Simulation summary

Compound; Symmetry; experimental value; Functional; ΔE_f [eV per atom]
Rh3Ni5; Cmmm; -; DFT-PBEsol; 0.05
NiAs-type PtPb; -; formation enthalpy -69.39 kJ/mol (high-temperature direct synthesis calorimetry); r²SCAN, corrected for spin-orbit coupling; -0.23